Calculated properties

Sr2YAlTe5 (space group Cmc21) was studied in r2SCAN+rVV10, where its shear modulus equals 19.4 GPa, its Young's modulus equals 49.3 GPa, its Poisson ratio equals 0.27, its density equals 5.18 g/cm³, its hydrostatic bulk modulus equals 34.9 GPa and its universal anisotropy index equals 0.66. Within r²SCAN, germanium nitride (space group I-42m) is found to have a shear modulus of 91 GPa and a Young's modulus of 230 GPa. When Ge3N4 (Fd-3m) is measured, the shear modulus is 188 GPa (laser ultrasonics). BaIn3Sn2 (space group C2/m) was studied in r2SCAN+rVV10, where its shear modulus equals 20 GPa and its Young's modulus equals 51 GPa. Cu2HgSnTe3Se (space group Cm) was studied in r2SCAN+rVV10, where its shear modulus equals 20 GPa and its Young's modulus equals 54 GPa. C8H12ClN3O (space group P-1) was studied in r2SCAN+rVV10, where its shear modulus equals 6.1 GPa, its Young's modulus equals 16.3 GPa, its Poisson ratio equals 0.34, its density equals 1.48 g/cm³, its hydrostatic bulk modulus equals 14.2 GPa and its universal anisotropy index equals 3.2. Within r²SCAN, Y3HfN4 (space group Cmmm) is found to have a shear modulus of 147 GPa and a Young's modulus of 353 GPa. Within r²SCAN, CsAg5Te4 (space group P2/c) is found to have a shear modulus of 10 GPa and a Young's modulus of 26 GPa. MgPt5Bi (space group P4/mmm) was studied in r²SCAN, where its shear modulus equals 62.1 GPa, its Young's modulus equals 166 GPa, its Poisson ratio equals 0.34, its density equals 16.3 g/cm³, its hydrostatic bulk modulus equals 170 GPa and its universal anisotropy index equals 0.36.